First-principles data

r2SCAN meta-GGA run on trigonal Pb2K2Ge2O7 (P-3) finished: energy above hull = 0.0 meV/atom, cohesive energy = 4.45 eV/atom, density = 5.43 g/cm³, formation energy with spin-orbit coupling = -1.728 eV/atom
r2SCAN meta-GGA run on orthorhombic WZrLi2N4 (Pmn21) finished: energy above hull = 15 meV/atom, cohesive energy = 5.60 eV/atom, density = 5.92 g/cm³, formation energy with spin-orbit coupling = -1.101 eV/atom
r2SCAN meta-GGA run on orthorhombic PbSr2 (Pnma) finished: energy above hull = 0.0 meV/atom, cohesive energy = 2.85 eV/atom, density = 5.41 g/cm³, formation energy with spin-orbit coupling = -0.734 eV/atom
r2SCAN+U run on cubic FeYBa2O6 (Fm-3m) finished: energy above hull = 13 meV/atom, density = 6.21 g/cm³
r2SCAN meta-GGA run on tetragonal CFTS (I-42m) finished: energy above hull = 21 meV/atom, cohesive energy = 3.92 eV/atom, density = 4.53 g/cm³, formation energy with spin-orbit coupling = -0.474 eV/atom [experiment: density 4.4 g/cm³ (stannite, average for mineral), formation enthalpy -417.3 kJ/mol (298.15 K, calorimetry of reaction from binary sulfides)]
r2SCAN+rVV10 run on InSnS2Br (P21/m) finished: energy above hull = 48 meV/atom, cohesive energy = 3.44 eV/atom, density = 4.53 g/cm³, formation energy with spin-orbit coupling = -0.687 eV/atom
r2SCAN+rVV10 run on rhombohedral MnMgSe2 (R3m) finished: energy above hull = 33 meV/atom, cohesive energy = 3.84 eV/atom, density = 3.88 g/cm³
r2SCAN+rVV10 run on monoclinic BaCsPTe4 (P21/m) finished: energy above hull = 60 meV/atom, cohesive energy = 3.26 eV/atom, density = 4.83 g/cm³, formation energy with spin-orbit coupling = -0.897 eV/atom
r2SCAN+U run on Li2CeCmMo4O16 (P-4) finished: energy above hull = 10 meV/atom, density = 5.53 g/cm³, net moment = 8 μB per formula unit
r2SCAN+rVV10 run on monoclinic C18H7F5 (C2/c) finished: energy above hull = 405 meV/atom, cohesive energy = 5.49 eV/atom, density = 1.56 g/cm³
r2SCAN+rVV10 run on Cs3Dy2YS6 (C2/m) (remark: 4f levels left out) finished: energy above hull = 3 meV/atom, density = 4.87 g/cm³
r2SCAN+U run on Ba2Ni(BO3)2 (C2/m) finished: energy above hull = 5 meV/atom, density = 5.50 g/cm³
r2SCAN+U run on Ba2NpTaO6 (C2/m) finished: energy above hull = 0.0 meV/atom, density = 8.24 g/cm³
r2SCAN+rVV10 run on orthorhombic HgBa2AsP (Cmc21) finished: energy above hull = 4 meV/atom, cohesive energy = 3.42 eV/atom, density = 6.19 g/cm³, formation energy with spin-orbit coupling = -1.070 eV/atom
r2SCAN+U run on KPuF6 (P-31c) finished: energy above hull = 0.0 meV/atom, density = 4.19 g/cm³
r2SCAN meta-GGA run on orthorhombic K4O5N2 (Ccce) finished: energy above hull = 42 meV/atom, cohesive energy = 3.51 eV/atom, density = 2.11 g/cm³
r2SCAN meta-GGA run on monoclinic Cd2Na3AsO6 (C2/m) finished: energy above hull = 96 meV/atom, cohesive energy = 3.67 eV/atom, density = 5.39 g/cm³
r2SCAN+rVV10 run on RbHI (C2/m) finished: energy above hull = 43 meV/atom, cohesive energy = 2.64 eV/atom, density = 3.09 g/cm³, formation energy with spin-orbit coupling = -1.090 eV/atom
r2SCAN+rVV10 run on C24H30Cl2N2O6 (P-1) finished: energy above hull = 162 meV/atom, cohesive energy = 4.76 eV/atom, density = 1.44 g/cm³
r2SCAN+rVV10 run on triclinic calcium metaborate tetrahydrate (P-1) finished: energy above hull = 4 meV/atom, cohesive energy = 4.75 eV/atom, density = 2.33 g/cm³ [experiment: density 2.14 g/cm³ (frolovite)]
r2SCAN meta-GGA run on monoclinic NaKSi2O5 (P21/c) finished: energy above hull = 0.0 meV/atom, cohesive energy = 5.57 eV/atom, density = 2.70 g/cm³
r2SCAN+rVV10 run on monoclinic YKI4 (C2/m) finished: energy above hull = 40 meV/atom, cohesive energy = 3.46 eV/atom, density = 4.04 g/cm³, formation energy with spin-orbit coupling = -1.597 eV/atom
r2SCAN meta-GGA run on AgCr5S8 (P21/m) finished: energy above hull = 22 meV/atom, cohesive energy = 4.07 eV/atom, density = 4.06 g/cm³
r2SCAN meta-GGA run on KNpVO6 (C2) finished: energy above hull = 7 meV/atom, cohesive energy = 5.73 eV/atom, density = 4.49 g/cm³, formation energy with spin-orbit coupling = -2.750 eV/atom
r2SCAN+rVV10 run on Tl3Bi2ScS6 (C2/m) finished: energy above hull = 4 meV/atom, cohesive energy = 3.77 eV/atom, density = 6.89 g/cm³, formation energy with spin-orbit coupling = -0.772 eV/atom
r2SCAN meta-GGA run on rhombohedral PbNpP2O8 (R-3) finished: energy above hull = 18 meV/atom, cohesive energy = 5.66 eV/atom, density = 6.64 g/cm³, formation energy with spin-orbit coupling = -2.572 eV/atom
r2SCAN+U run on monoclinic MoO5P (Cc) finished: energy above hull = 6 meV/atom, density = 3.96 g/cm³ [experiment: MoO5P (P4/n): density 4.06 g/cm³ (single crystal, directly measured density)]
r2SCAN+rVV10 run on rhombohedral Ba2NaCsI6 (R3) finished: energy above hull = 105 meV/atom, cohesive energy = 3.33 eV/atom, density = 3.90 g/cm³, formation energy with spin-orbit coupling = -1.806 eV/atom
r2SCAN+rVV10 run on rhombohedral PuLi2RbCl6 (R-3) finished: energy above hull = 60 meV/atom, cohesive energy = 3.84 eV/atom, density = 3.14 g/cm³, formation energy with spin-orbit coupling = -2.270 eV/atom
r2SCAN meta-GGA run on monoclinic FrTaAs2O8 (C2/m) finished: energy above hull = 0.0 meV/atom, density = 5.12 g/cm³, formation energy with spin-orbit coupling = -1.998 eV/atom
r2SCAN+U run on monoclinic SnPuNa2Cl8 (P2/m) finished: energy above hull = 82 meV/atom, density = 3.41 g/cm³
r2SCAN+rVV10 run on AgNbBr6 (R-3) finished: energy above hull = 16 meV/atom, cohesive energy = 3.20 eV/atom, density = 5.04 g/cm³